Calculated properties

GGA-PBEsol gives K2HgTe (space group Fm-3m) a lowest optical phonon at the zone centre (negative if imaginary) of 38.88 cm⁻¹, a mean electronic relative permittivity of 7.015, a long-wavelength refractive index (mean over directions) of 2.649 and a birefringence (extraordinary less ordinary index) of 0.000.

r²SCAN gives Sr2AcRuO6 (space group P2_1/c) a nearest neighbours (Ru–O) of 1.96 Å, a nearest neighbours (Ac–O) of 2.43 Å and a nearest neighbours (Sr–O) of 2.51 Å.

r2SCAN+rVV10 predicts that amorphous Hf71Zr11Lu10Al8 oxide (remark: a learned potential made the glass) has an electronic dielectric constant of 4.21 and a static dielectric constant of 18.7.

r2SCAN with HSE06 band edges predicts that a Ge vacancy in cubic pyrochlore Y2Ge2O7 (at the chemical potential limit most favorable to the defect) has a formation energy with Fermi level in mid gap of 6.45 eV.

r²SCAN gives Li3Ta12O31 (space group Pm) a least plasma energy over polarisations of 0.00 eV, a ratio of the second-greatest to the greatest of the three principal plasma energies of 0.00, a share of sunlight that a flat surface absorbs of 84 %, a transmittance of daylight through a film 10 nm thick of 95 %, a plasmonic quality −ε1/ε2 at 633 nm of 0.00 and a reflectance at 633 nm of 14 %.

r2SCAN+U gives CoFe(PO4)2 (space group P1) an electron mass (at 5° from a) of 4.9 m_e and an electron mass (at 18° from the normal to the ab plane) of 22 m_e.

r²SCAN gives Rb2CoRh2S4 (space group Fmmm) a site moments (Co) of 1.33 μB, a site moments (Rh) of 0.58 μB and a site moments (S) of 0.07 μB.

r2SCAN+rVV10 gives zincblende InP (space group F-43m) a shear modulus of 34 GPa and a Young's modulus of 87.7 GPa. As measured, it has a shear modulus of 33 GPa and a Young's modulus of 93.8 GPa (zincblende, isotropic polycrystal average).

r²SCAN predicts that Co21B6Sb2 (space group Fm-3m) has a largest atomic moment of 2.11 μB, a magnetisation of 1.00 T, a size of the spin polarisation at Fermi level of 40 % and a lead of parallel spins over the best other order of 24 meV per magnetic atom.

r²SCAN gives SrMgSn(PO4)2 (space group P-1) (T = 300 K) a frequency below which heat is carried (50%) of 39 cm-1 and a frequency below which heat is carried (90%) of 164 cm-1.

HSE06 + spin-orbit coupling gives electrons in Bi6GeSe10 (space group R-3m) a Seebeck coefficient at 900 K (doping 1e+19 per cm³) of -162 μV/K and a Seebeck coefficient at 900 K (doping 1e+20 per cm³) of -113 μV/K.

r²SCAN gives ScBC (space group Immm) a states at the Fermi level per eV per atom of its element (Sc 3d) of 0.21, a states at the Fermi level per eV per atom of its element (B 2p) of 0.035 and a states at the Fermi level per eV per atom of its element (C 2p) of 0.054.

r2SCAN+rVV10 shifted to the HSE06 gap predicts that ZrHSeBr (space group R3m) has a refractive index at 589 nm (across c) of 3.10 and a refractive index at 589 nm (along c) of 2.73.

SCAN predicts that Au2ZnSiS4 (space group Pc) has a mean electron effective mass of 0.71 m_e.

GGA-PBE gives CoTiO3 (space group R-3) a volume of 10.4 Å³/atom. Measurements on CoTiO3 (R-3) find a volume of 10.27 Å³/atom (diffraction).

G0W0+BSE gives Rb2BeO2 (space group I4/mmm) a binding energy of the lowest direct exciton of 0.966 eV and a refractive index at 589 nm with excitons of 1.656.

r²SCAN predicts that Bi2Te2Se (space group Immm) has a formation energy of -0.24 eV/atom. Experimentally, Bi2Te2Se (R-3m) has a formation enthalpy of -101.6 kJ/mol (powder, 298 K, EMF of concentration cells).

r2SCAN+rVV10 gives BaO (001) with a Sn (100) overlayer (remark: this method failed a lab check: a work of adhesion's change between two substrates) a work of separation of 0.67 J/m², a work of adhesion (at most twice the metal's surface energy) of 0.67 J/m² and a contact angle of 83 degrees.

HSE predicts that Cd4SSe3 (space group Pm) (-1.6% biaxial strain in the (001) plane) has a lowest optical phonon at the zone centre (negative if imaginary) of 35.07 cm⁻¹.

r2SCAN+rVV10 predicts that W2Te3Se (space group P-6m2) has a mean Bader basin volume (W) of 16.2 Å³, a mean Bader basin volume (Te) of 29.3 Å³ and a mean Bader basin volume (Se) of 25.8 Å³.

HSE predicts that ScCoFeGe2 (space group I-4m2) (ε_biax = -0.75% in the (001) plane) has a lowest optical phonon at the zone centre (negative if imaginary) of 136.5 cm⁻¹.

LDA predicts that PbSnSe2 (space group P4/mmm) has a volume of 26.5 Å³/atom.

r²SCAN predicts that MgZrCo2 (space group P4/mmm) has a permittivity at 633 nm (ε1) of 1.8 and a permittivity at 633 nm (ε2) of 29.

r2SCAN+rVV10 gives amorphous Ge22.22Sb22.22Te55.56 (remark: a learned potential made the glass) a harmonic heat capacity (100 K) of 0.180 J/(g K), a harmonic heat capacity (150 K) of 0.199 J/(g K), a harmonic heat capacity (200 K) of 0.207 J/(g K), a harmonic heat capacity (250 K) of 0.211 J/(g K), a harmonic heat capacity (300 K) of 0.213 J/(g K) and a harmonic heat capacity (400 K) of 0.216 J/(g K).

r2SCAN+rVV10 predicts that NpCl2F2 (space group P-1) has a nearest neighbours (Np–F) of 2.21 Å and a nearest neighbours (Np–Cl) of 2.50 Å.

r²SCAN predicts that Ca2Pt3Sn (space group R-3m) has an absorption of a small sphere in water (400 to 700 nm) of 25 μm²/μm³ and an absorption of a small sphere in water (700 to 1350 nm) of 4.5 μm²/μm³.

r2SCAN+rVV10 predicts that the 155Gd Mössbauer spectrum of RbGdZnS3 (space group Cmcm) has an isomer shift against a source in SmPd3 (Gd) of 0.50 mm/s, a quadrupole coupling (Gd) of 3.45 mm/s, a field gradient Vzz (Gd) of 7.84 ×10²¹ V/m² and a field gradient's asymmetry (Gd) of 0.40.

r²SCAN gives RhZn2Al6 (10-10) (space group P-62m) (t_film = 18.4 Å) a work function of 4.54 eV.

r2SCAN + spin-orbit coupling predicts that Cu3NbSe3S (space group R3m) has a undoped carriers of each sign (900 K) of 1.9e+16 per cm³.

r²SCAN gives Ta3Al2C (space group P4132) a net magnetic moment of 0.00 μB/atom.

r2SCAN+U predicts that CuMn3Cr2(PO4)6 (space group P1) has an energy above hull of 98 meV/atom and a density of 3.60 g/cm³.

r2SCAN+D3 predicts that δ-Er2S3 has a lattice constant a of 10.037 Å, a lattice constant b of 3.953 Å, a lattice constant c of 17.390 Å and a cell angle β of 98.65 degrees.